Q: What does HSE06 give for TmNa2SbTe4 (P2/m) (remark: 4f levels left out)?
A: The calculated E_g^dir is 1.68 eV, the calculated energy gap including spin-orbit interaction is 1.33 eV and the calculated E_g^dir (with SOC) is 1.50 eV.

Q: What does r2SCAN+U give for Sr2CuF6 (I4/mmm)?
A: The calculated E_g^dir is 2.30 eV.

Task: estimate the r2SCAN+rVV10 result for NbSe2Br2 (P-1).
Answer: calculated E_g^dir 1.24 eV

Q: What does HSE06 give for C18H16 (P21/c)?
A: The calculated E_g^dir is 4.44 eV and the calculated energy gap including spin-orbit interaction is 4.21 eV.

Q: What does r²SCAN give for NbRhRa2O6 (Fm-3m)?
A: The calculated E_g^dir is 1.23 eV and the calculated energy gap including spin-orbit interaction is 1.17 eV.

Q: What does r2SCANh give for iron vanadate (FeVO4) (P-1)?
A: The calculated E_g^dir is 3.19 eV, the calculated density is 3.08 g/cm^3 and the energy above the lowest-energy combination of other phases is 16 meV/atom.
Experiment gives FeVO4 (phase I, P-1) a band gap of 2.1 eV. Experiment gives FeVO4 (phase not stated) a density of 3.65 g/cm³ (crystalline phase).

Q: What does HSE06 give for Zr2Mn2Y2CaNaO12 (Cc)?
A: The calculated E_g^dir is 1.66 eV.

Task: estimate the HSE06 result for CeLa2Rb3O6 (C2/m).
Answer: calculated E_g^dir 2.43 eV

Q: What does HSE06 give for LiKCsCl3 (Cmcm)?
A: The calculated E_g^dir is 6.53 eV and the calculated energy gap including spin-orbit interaction is 6.50 eV.

Task: estimate the G₀W₀@r2SCAN result for rock-salt lithium bromide (on the r2SCAN structure).
Answer: calculated E_g^dir 7.85 eV
Measurements on it find a band gap of 7.6 eV (rock salt, mostly low-temperature values).

Task: estimate the HSE06 result for InAuHf (F-43m).
Answer: calculated E_g^dir 1.18 eV, calculated energy gap including spin-orbit interaction 0.51 eV and calculated E_g^dir (with SOC) 1.29 eV

Q: What does HSE06 give for Nd4O4Se3 (Amm2) (remark: 4f levels left out)?
A: The calculated E_g^dir is 2.24 eV and the calculated energy gap including spin-orbit interaction is 2.16 eV.
Measurements on it find a band gap of 1.87 eV (diffuse reflectance).